Hg2BrF (space group I4mm, no. 107) / r²SCAN+rVV10 / computed direct band gap: 3.15 eV
NaEuZnO3 (space group P63mc, no. 186) / DFT-r2SCAN / formation energy from the elements: -2.2 eV per atom
Ti4B5O (space group Cmcm) / DFT-r2SCAN / density ρ: 4.77 g/cm3 / energy above the lowest-energy combination of other phases: 12 meV atom⁻¹ / cohesive energy (E_coh): 6.66 eV per atom / total DOS at the Fermi energy: 0.22 per eV per atom
tetra-auricupride (AuCu) / DFT-PBEsol / formation energy from the elements: -0.1 eV per atom; vs experimental value: formation enthalpy -18 kJ/mol (at 320 K, by liquid tin solution calorimetry)
Eu2AuAs (space group R-3m, no. 166) / DFT-PBE / density ρ: 8.04 g/cm3 / energy above the lowest-energy combination of other phases: 84 meV atom⁻¹ / cohesive energy (E_coh): 3.47 eV per atom / total DOS at the Fermi energy: 1.24 per eV per atom
EuBrCl (space group Pnma, no. 62) / r²SCAN+rVV10 / maximum local magnetic moment: 6.88 μ_B / saturation magnetization: 1.04 T / FM stabilisation energy against the most favourable competing order: 1 meV per magnetic atom
CaMgAl4 (space group F-43m, no. 216) / DFT-r2SCAN / solar absorptance of a flat surface: 25 % / −Re(ε)/Im(ε) at a wavelength of 633 nm: 0.36 / reflectivity at 633 nm: 64 % / visible light transmission (VLT) at 10 nm film thickness: 15 % / reflectance contrast between polarisations at 633 nm: 0 points / intermediate principal plasma energy normalized to the largest: 1
spinel cadmium thioaluminate / PET-OMAD-S (machine-learned potential) / volume per atom: 19 Å³ per atom; vs experimental value: CdAl2S4 (I-4): volume 22.82 Å³/atom (diffraction)
BeHgS2 (space group R3m, no. 160) / PBEsol on HSE06 bands + SOC / hole mobility perpendicular to the c axis at 300 K: 29.09 cm²/Vs / 300 K hole mobility along the crystallographic c axis: 19.02 cm²/Vs / μ_p (∥ stress, 300 K): 19.02 cm²/Vs / μ_p (⊥ stress, avg., 300 K): 29.09 cm²/Vs
Mn2GeO4 (space group Fd-3m) / r²SCAN+U / magnetization M: 0.0 μ_B/atom
YNb3S6 (space group Cm, no. 8) / DFT-r2SCAN / magnetization M: 0.0 μ_B/atom
bcc vanadium / MEAM (force field) / volume per atom: 14 Å³ per atom; vs experimental value: volume 13.89 Å³/atom (diffraction)
YPt2Si2 (space group I4/mmm, no. 139) / DFT-r2SCAN / volume per atom: 17 Å³ per atom
CaCl (calcium monochloride) (space group P4/nmm, no. 129) / DFT-r2SCAN / magnetization M: 0.0 μ_B/atom
GaAlN2 (space group R3m, no. 160), external pressure of 1.5 GPa / DFT-PBEsol / effective mass of electrons: 0.23 m0
GdNi5H3 (space group P31m) / DFT-r2SCAN / formation energy from the elements: -0.2 eV per atom